Simulation summary

PtS2 [P63mc]
functional: r²SCAN+D3(BJ)
volume: 19.1 Å3/atom
expt.: PtS2 (P-3m1): volume = 18.26 Å³/atom (diffraction)

NbPt [Pmma], +1.6% uniaxial strain along [001]
functional: r²SCAN+D3(BJ)
DOS near EF (about ±0.2 eV): 0.821 states/eV per atom
average Fermi velocity: 4.225 10⁵ m/s
strain-induced change in total energy: 4.196 meV atom⁻¹
uniaxial stress (tension positive): 5.180 GPa

GaAlN2 [P3m1], holes
functional: HSE06 with spin–orbit coupling
Seebeck coefficient α for a doping density of 1e+18/cm³ at 900 K: 780 μV K⁻¹
Seebeck coefficient α for a doping density of 1e+19/cm³ at 900 K: 582 μV K⁻¹
Seebeck coefficient α for a doping density of 1e+20/cm³ at 900 K: 385 μV K⁻¹
Seebeck coefficient α for a doping density of 1e+21/cm³ at 900 K: 199 μV K⁻¹

zinc blende ZnSe [F-43m], nearest-neighbor In_Zn–H_i pair
functional: r2SCAN meta-GGA
metastable transition level ε(2+/+) measured from the VBM: 1.17 eV
metastable transition level ε(+/0) measured from the VBM: 0.18 eV

Cs2RbPdO2 [Pnnm]
functional: r²SCAN+rVV10 shifted to the HSE06 gap
calculated absorption onset relative to the band gap: 0.10 eV
direct absorption edge (α = 10 μm⁻¹): 1.87 eV
linear absorption coefficient (direct transitions, 589 nm): 0.043 per μm
limiting efficiency of a 0.5-micrometre-thick solar cell based on the direct absorption spectrum: 12.0 %

As2Se2S [R-3m], (10-17) surface, ending in Se over As, from the bulk band edges
functional: HSE06 hybrid DFT
surface IP: 5.39 eV

B1 MgO (100)/orthorhombic Rh2S3 (001) interface, coincidence cell 2
functional: r²SCAN+rVV10
work of separation per unit area: 0.424 J/m^2
shortest interatomic distance across the interface: 2.55 Å
interfacial dipole: -0.665 eV

Ga3As2Sb [P31m]
functional: PET-OMat-S (machine-learned potential)
volume: 25.8 Å3/atom

Si3GeS4Se4 [P1]
functional: r2SCAN meta-GGA
maximum zone-centre phonon frequency ω_max of the modelled cell: 524.9 cm-1
GeSSe–SiSSe mixing energy (Cc endmembers as reference): -1.738 meV atom⁻¹

AuAg [P4/nmm]
functional: GGA-PBEsol
ρph(300 K) in the ab plane: 2.249 μΩ·cm
ρc (phonon-limited, 300 K): 2.740 μΩ·cm
electron-phonon coupling parameter: 0.155
electronic MFP λe (T = 300 K): 38.40 nm

Ag3Sn [P63/mmc]
functional: r2SCAN meta-GGA
density: 9.729 g/cm^3
average nearest-neighbor distance: 2.949 Å
a: 6.037 Å
c: 4.784 Å
avg. NN distance at the Ag site (12 neighbors): 2.986 Å
expt.: a = 2.98 Å (hcp); Ag3Sn (Cu3Ti type (oP8), Pmmn): density = 9.93 g/cm³

Tl3In4GaI8 [R-3m]
functional: r²SCAN+rVV10
average Bader volume of Tl: 33.2 Å3
average Bader volume of In: 32.1 Å3
average Bader volume of Ga: 26.6 Å3
average Bader volume of I: 49.2 Å3

Zr2TiC3 [P-3m1]
functional: r2SCAN meta-GGA
modulus of rigidity: 172 GPa
Young's modulus: 416 GPa

(11-20)-oriented Cd2ZnSe3 surface [P3m1], 10.5-Å-thick slab
functional: GGA-PBEsol
surface IP: 5.67 eV

TaWZr2C4 [Pmm2]
functional: LAK
ΔEf: -0.09 eV atom⁻¹

TiFeRhAl [F-43m]
functional: HSE06 with spin–orbit coupling
undoped thermopower S at 900 K with relaxation time inversely proportional to the DOS: 671 μV K⁻¹